Computed values

| compound | symmetry | case | method | remark | calculated band gap [eV] | experimental value |
|---|---|---|---|---|---|---|
| AgScMnCl6 | P312 | on the lattice of KScMnCl6 | r²SCAN+rVV10 | - | 2.68 | - |
| SrCaCu2Ga2 | P-3m1 | - | optB88-vdW | - | 0.00 | - |
| Ca2LaTaO6 | R-3 | - | DFT-HSE06 | - | 5.34 | - |
| Tl2S | R3 | on the r2SCAN+rVV10 structure | G0W0@HSE06 | - | 1.64 | band gap 1.12 eV (anti-CdI2-type superstructure, optical absorption) |
| Pb2CdI6 | P-31m | - | evGW0@r²SCAN | - | 3.85 | - |
| K3Bi2ScS6 | C2/m | - | DFT-HSE06 | - | 2.63 | - |
| NbCr5Mo6 | Immm | - | DFT-r2SCAN | - | 0.00 | - |
| Ca4MgSi2N6 | Fddd | - | DFT-r2SCAN | - | 3.05 | - |
| 1T-TiS2 | P-3m1 | -1% uniaxial strain along [11-20] | HSE06+D3(BJ) | doubtful | 0.29 | unstrained TiS2 (1T, P-3m1): band gap 0.17 eV |
| LaIrIn5 | P4/mmm | - | DFT-r2SCAN | - | 0.00 | - |
| CuO | P42/mmc | -1.6% uniaxial strain along [100] | DFT-PBEsol | - | 0.00 | - |
| AmTiSbO6 | P312 | - | DFT-r2SCAN | - | 0.53 | - |
| In2AlP3 | Imm2 | - | DD-RSH-CAM with spin-orbit coupling | - | 2.19 | - |
| KBr2F8 | C2/m | - | DFT-HSE06 | - | 1.30 | - |
| Cs2S2O3·H2O | C2/m | - | DFT-HSE06 | - | 5.52 | - |
| TlPdPS4 | I4/mcm | - | DFT-HSE06 | - | 1.94 | - |